Calculated properties

| Formula | Symmetry | Case | Functional | V/N [Å³/atom] | experimental value |
|---|---|---|---|---|---|
| AlB4N5 | I-4 | under biaxial strain of +1.5% in the (001) plane | GFN1-xTB (tight binding) | 7.0 | - |
| Cu6TiVSe8 | F-43m | - | r2SCAN | 22.2 | - |
| Hf3InC2 MAX phase | - | - | r2SCAN | 15.9 | - |
| Be2SiO4 | R-3 | - | PBE+D3 | 8.9 | volume = 8.85 Å³/atom (diffraction) |